Calculated properties

[r2SCAN+U] TcFeSr2O6 [I4/m]: zz component of the Tc electric-field-gradient tensor in its principal axis system = 0.51 ×10²¹ V/m², EFG asymmetry parameter η at the Tc site = 0.00, magnitude of CQ(Tc) = 1.58 MHz, Tc NQR frequency ν_NQR (highest line) = 0.263 MHz
[r2SCAN+D4] C20H10N2 [P-1], at 4.5 GPa: electron band mass = 1.93 m0
[hybrid DFT (HSE06)] amorphous SiO2, O vacancy (remark: this method failed its lab check; a learned potential made the glass; HSE06 spreads holes too much in silica): σ[ε(+2/+1)] over sites, level referenced to the VBM = 0.58 eV, σ[ε(+1/0)] over sites, level referenced to the VBM = 0.52 eV, σ[ε(-1/-2)] over sites, level referenced to the VBM = 0.61 eV, σ[ε(+2/0)] over sites, level referenced to the VBM = 0.49 eV, σ[ε(0/-2)] over sites, level referenced to the VBM = 0.28 eV
[r2SCAN+U+rVV10] V2LiBr6 [P-31m]: magnetic moment per atom = 0.56 μB/atom
[r2SCAN with HSE06 band edges] InScY2S6 [R3], V_In (remark: further charges may be stable): (+3/+1) transition level above the valence band = 0.46 eV, (+3/+1) transition level below the conduction band = 2.19 eV, (+1/−1) transition level above the valence band = 1.13 eV, (+1/−1) transition level below the conduction band = 1.52 eV, (−1/−3) transition level above the valence band = 1.27 eV, (−1/−3) transition level below the conduction band = 1.38 eV
[r2SCAN+U and HSE06] PtCoY2O6 [P21/c]: static relative permittivity = 15.5
[DFT (r2SCAN)] Mn8TaZr3 [Cm]: shear modulus = 83.2 GPa, Young's modulus = 187 GPa, Poisson's ratio σ = 0.12, ρ = 7.75 g/cm^3, inverse volume compressibility = 82.4 GPa, universal elastic anisotropy index = 0.07
[r2SCAN+rVV10] ordered Mg0.25Cd0.25Zn0.5Se [I-4], temperature: 300: κph ∥ c (300 K, BTE, r2SCAN) = 6.59 W/(m·K)
[DFT (LDA)] VRbCl3 [P63/mmc] (remark: not the ground state): mean atomic volume = 22.6 Å3/atom; vs lab value: volume = 25.77 Å³/atom (diffraction)
[DFT (r2SCAN)] HfMgO3 [R-3], temperature: 300 K: κL along a in a single 100 nm grain = 5.0 W/(m·K), lattice thermal conductivity along the b axis within a single 100 nm grain = 5.0 W/(m·K), κL along c in a single 100 nm grain = 4.4 W/(m·K)
[r2SCAN+D3(BJ)] W2VS5Te [P3m1]: ρ = 6.908 g/cm^3, average nearest-neighbor distance ⟨dNN⟩ = 2.428 Å, lattice parameter along the a axis = 3.231 Å, c-axis lattice parameter = 18.79 Å, average V-site bond length (6 nearest neighbors) = 2.369 Å
[hybrid DFT (HSE06)] Hf3Zr3Ti2N8 [Cm], neutral Zr-on-Ti antisite (site 2 of 2), 48-atom cell, from the pure elements (remark: doubtful: it includes the strain energy of another functional's geometry): ΔEf = -0.30 eV
[SevenNet-0+D3(BJ) (machine-learned potential)] Zr3Sr2O8 [C2/m]: bulk modulus K = 102 GPa
[r2SCAN+rVV10 with dielectric-dependent hybrid r2SCAN band edges] P-4m2 InGaP2(001) [zincblende (100)] on I-42d ZnSnP2(100), fit 2 (remark: not checked against measurements): valence band discontinuity ΔEv (positive if higher in InGaP2) = -0.09 eV, conduction band discontinuity ΔEc (positive if higher in InGaP2) = 0.03 eV
[DFT (r2SCAN)] Bi5Y3O12 [I-43m]: √⟨u²⟩ per Cartesian component for Y at 298 K = 0.083 Å, √⟨u²⟩ per Cartesian component for Bi at 298 K = 0.078 Å, √⟨u²⟩ per Cartesian component for O at 298 K = 0.099 Å
[r2SCAN+rVV10 and r2SCAN] InAsS4 [I-4]: Fröhlich polaron constant α of conduction electrons = 1.53, electron polaron binding energy = 41 meV, polaron mass for electrons = 1.1 m0, αh = 1.65, polaron binding energy Ep (holes) = 44 meV, effective mass of the hole polaron = 1.3 m0